Simulation summary

r2SCAN+rVV10 gives Nb3VTe8 in R-3m a mean atomic volume of 27.6 Å³/atom.
r2SCAN meta-GGA gives CsRuH2F8 in C2/m, #12 a mean atomic volume of 16.5 Å³/atom.
DFT (PBEsol) predicts that Y4Ga2Al in R-3m has a mean atomic volume of 24.5 Å³/atom.
r2SCAN meta-GGA predicts that orthorhombic TiPd martensite has a mean atomic volume of 15.5 Å³/atom. Experiment gives TiPd (Pm-3m) a volume of 16.08 Å³/atom (diffraction).
r2SCAN+rVV10 predicts that ordered Mg0.5Hg0.25Cd0.25S in P-4m2, #115 has a mean atomic volume of 23.8 Å³/atom.
r2SCAN meta-GGA predicts that Cu3AsSe4 in P-43m, #215 has a mean atomic volume of 21.4 Å³/atom.
r2SCAN meta-GGA predicts that Ac2H2SeS in P-3m1 has a mean atomic volume of 21.2 Å³/atom.
r2SCAN meta-GGA gives VMoIrSi in F-43m, #216 a mean atomic volume of 13.5 Å³/atom.
r2SCAN meta-GGA predicts that Zr5MnBi3 in P-62m, #189 has a mean atomic volume of 22.3 Å³/atom.
r2SCAN+D3(BJ) predicts that BaRh2Zn in R-3m has a mean atomic volume of 23.1 Å³/atom.
r2SCAN meta-GGA gives Ta4AuC2P in P-6m2, #187 a mean atomic volume of 14.2 Å³/atom.
r2SCAN meta-GGA predicts that BiNb4Se8 in Imm2, #44 has a mean atomic volume of 24.0 Å³/atom.